First-principles data

Crystal	Symmetry	Functional	V/N [A^3/atom]	lab value
3R-S2Ta	-	rev-vdW-DF2	19.3	S2Ta (Fmm2): volume 35.06 Å³/atom (diffraction)
antiperovskite Rb3AuO	Pm-3m	DFT-PBE	36.2	volume 33.29 Å³/atom (diffraction)
B2CCeIr2	I4/mmm, #139	DFT-r2SCAN	12.7	volume 12.79 Å³/atom (diffraction)
AgMo6Se8	R-3	DFT-r2SCAN	21.0	-
F2FeO3Ru	P-1, #2	DFT-r2SCAN	11.0	-
cubic Laves phase CaIr2	-	vdW-DF2	19.6	-
silver bismuth tin sulfide AgBiSnS3	Pmn2_1, #31	DFT-r2SCAN	27.5	-
ordered K0.5Na0.5AgCl2	P4/mmm, #123	DFT-r2SCAN	23.7	-
intermetallic Th2Rh	I4/mcm, #140	r2SCAN+rVV10	25.4	-
HgTaS2	P63/mmc	rev-vdW-DF2	21.8	-
laurite (RuS2)	-	PET-OMat-S (machine-learned potential)	15.0	volume 14.72 Å³/atom (diffraction)
cobalt oxide Co3O4	Cmmm, #65	r2SCAN+U	9.8	Co3O4 (Fd-3m): volume 9.43 Å³/atom (296 K, diffraction)
LiBaCl3	Ama2	DFT-r2SCAN	25.6	-
NaIn2	Fd-3m	DFT-r2SCAN	27.3	-
InGa2P3	I-4m2	DFT-PBE	22.9	-
FOSb	P2_1/m, #11	r2SCAN+rVV10	17.3	FOSb (Pnma): volume 16.62 Å³/atom (diffraction)